Calculated properties

1. NaSnP (P63mc): GW (G0W0 from r2SCAN) calculated bandgap energy 1.36 eV [observed: optical gap 0.95 eV (from a Tauc plot for an indirect gap, at an unstated temperature, by diffuse reflectance)]
2. MgNiCm2O6 (R-3): r2SCAN+U energy above the ground-state hull 51 meV per atom, mass density 10.11 g/cm³, total moment μ_tot 0.00 μB per formula unit, formation energy with SOC -2.671 eV per atom
3. (311) Mn5Co3 surface (Cmmm): r2SCAN meta-GGA specific surface energy 2.42 J/m²
4. RhCoAl2 (P4/mmm), P4/mmm atomic arrangement with 67% mixed pairs: DFT (PBEsol) density of electronic states g(E) within roughly 0.4 eV on either side of the Fermi level 0.394 states/eV per atom, spin polarization P close to the Fermi level 4.69 %, maximum local spin moment 0.182 Bohr magnetons, total-energy difference E − E(ordered Fm-3m) -2.283 meV per atom